r²SCAN+rVV10 shifted to the HSE06 gap run on C₂₅H₃₅NO₄ (P1) finished: direct absorption onset at α = 1 μm⁻¹ = 4.54 eV, calculated excess of the optical onset over the energy gap = 0.00 eV, direct absorption onset at α = 10 μm⁻¹ = 4.54 eV, 589 nm absorption coefficient due to k-conserving transitions = 0.00 per μm, η_max of an ideal 0.5 μm thick solar cell (direct transitions only) = 0.0 %
r²SCAN+rVV10 run on SrTbCuTe3 (Cmcm) finished: nearest-neighbour Cu–Te distance = 2.63 Å, nearest-neighbour Tb–Te distance = 3.05 Å, nearest-neighbour Sr–Te distance = 3.33 Å
r²SCAN+rVV10 run on Ba₂Pd₂Bi₃ intermetallic (Cmcm) finished: ε_1 at 633 nm = 0.20, dielectric loss factor ε″ at 633 nm wavelength = 14
HSEsol run on CaReF₆ (calcium rhenium fluoride) (R-3), -2% biaxial strain in the (11-20) plane finished: lowest zone-center optical phonon frequency (negative if imaginary) = 46.98 cm⁻¹
r2SCAN run on Ca₄NiSn₈ intermetallic (Pmm2) finished: intensity reflection coefficient at 450 nm = 52 %, intensity reflection coefficient at 550 nm = 60 %, intensity reflection coefficient at 633 nm = 69 %, intensity reflection coefficient at 650 nm = 70 %
r2SCAN run on La₃Zn₂In intermetallic (Cmmm) finished: ε_1 at 633 nm = -4.6, dielectric loss factor ε″ at 633 nm wavelength = 22
BLYP run on Al₃NP₂ (P6₃mc) finished: atomic volume = 18.1 Å3/atom
r2SCAN run on CaRhP (calcium rhodium phosphide) (I4₁md) finished: average atomic basin volume of calcium from Bader analysis = 13.0 Å^3, average atomic basin volume of rhodium from Bader analysis = 22.5 Å^3, average atomic basin volume of phosphorus from Bader analysis = 21.6 Å^3
r2SCAN run on Sr₃MgH₈ (strontium magnesium hydride) (P6₃mc) finished: Bader partial charge averaged over Sr sites = 1.47 e, Bader partial charge averaged over Mg sites = 1.69 e, Bader partial charge averaged over H sites = -0.76 e
r²SCAN shifted to the HSE06 gap run on AgCuHg₂F₈ (silver copper mercury fluoride) (P-1) finished: direct absorption onset at α = 1 μm⁻¹ = 2.94 eV, calculated excess of the optical onset over the energy gap = 0.27 eV, direct absorption onset at α = 10 μm⁻¹ = 2.94 eV, 589 nm absorption coefficient due to k-conserving transitions = 0.00 per μm, η_max of an ideal 0.5 μm thick solar cell (direct transitions only) = 4.6 %
r2SCAN run on CaRh4In (F-43m) finished: enthalpy of formation = -0.31 eV/atom
r2SCAN run on PdAu₆Zn₈ intermetallic (R-3) finished: free-carrier plasma energy without interband screening = 5.70 eV, minimum principal-axis bare plasma energy ħω_p,min = 5.40 eV, lowest plasmon frequency = 10.36 eV, quasi-static Q_LSPR (−ε_1/ε_2) at 633 nm = 1.4, opaque-surface solar absorptance α_sol = 22 %, fraction of daylight transmitted by a 10-nm-thick film = 31 %
HLE16 run on Al2TeO6 (P-31m), +1.5% biaxial strain in the (11-20) plane (remark: doubtful) finished: directional harmonic mean hole mass ⟨1/m_h*⟩⁻¹ = 1.050 m0
r2SCAN run on Sc4Pt3Ag (R-3m) finished: 3d-projected local density of states at the Fermi level per eV per scandium atom = 0.59, 5d-projected local density of states at the Fermi level per eV per platinum atom = 0.26, 4d-projected local density of states at the Fermi level per eV per silver atom = 0.052
r2SCAN run on Fe₄CoAl intermetallic (P4/mmm) finished: 3d-projected local density of states at the Fermi level per eV per iron atom = 0.60, 3d-projected local density of states at the Fermi level per eV per cobalt atom = 0.45, 3p-projected local density of states at the Fermi level per eV per aluminum atom = 0.19
AM05 run on Pt₄Pd₆LiAu intermetallic (I4/mmm) finished: density of states N(E) averaged over approximately E_F ± 0.4 eV = 1.325 states/eV per atom
r²SCAN+rVV10 run on WZn₃As₄ (tungsten zinc arsenide) (P-1) finished: ρ = 7.64 g cm⁻³, E_compound − E_competing phases = 110 meV/atom, cohesive energy E_c = 3.28 eV/atom, electronic DOS g(E_F) = 0.19 per eV per atom
HSE06 run on Zr₀.₃₃₃₃O₀.₆₆₆₇ glass, chlorine-on-oxygen substitution (Cl_{O}) (remark: this method failed its lab check; a learned potential made the glass; the carrier often lies away from the defect) finished: standard deviation of the (+1/0) charge transition level above the VBM across sites = 0.16 eV, standard deviation of the (0/-1) charge transition level above the VBM across sites = 0.21 eV, standard deviation of the (+1/-1) charge transition level above the VBM across sites = 0.17 eV
r2SCAN run on TiTaNbIr intermetallic (F-43m), -1.5% biaxial strain in the (001) plane finished: atomic volume = 15.9 Å3/atom
PBEsol run on HgCd₂S₂Se (R3m) finished: enthalpy of formation = -0.48 eV/atom
r2SCAN run on LaMnSi₂ (lanthanum manganese silicide) (Cmcm) finished: magnetic moment = 0.00 μB per atom; vs measured: saturation moment per atom 0.45 μB (powder, 4.2 K, magnetisation extrapolated to infinite field)
r2SCAN run on CeYS₂F₂ (P4mm) finished: 5d-projected local density of states at the Fermi level per eV per cerium atom = 0.005, 4f-projected local density of states at the Fermi level per eV per cerium atom = 0.079, 4d-projected local density of states at the Fermi level per eV per yttrium atom = 0.002, 3p-projected local density of states at the Fermi level per eV per sulfur atom = 0.001, 2p-projected local density of states at the Fermi level per eV per fluorine atom = 0.00
r2SCAN run on CaLa₂PtO₆ (calcium lanthanum platinum oxide) (P2₁/c) finished: rms atomic displacement of calcium per Cartesian direction at 298 K = 0.072 Å, rms atomic displacement of lanthanum per Cartesian direction at 298 K = 0.078 Å, rms atomic displacement of platinum per Cartesian direction at 298 K = 0.055 Å, rms atomic displacement of oxygen per Cartesian direction at 298 K = 0.091 Å
HSE06 run on Sr₆SiGeO₂ (Imm2) finished: atomic volume = 25.7 Å3/atom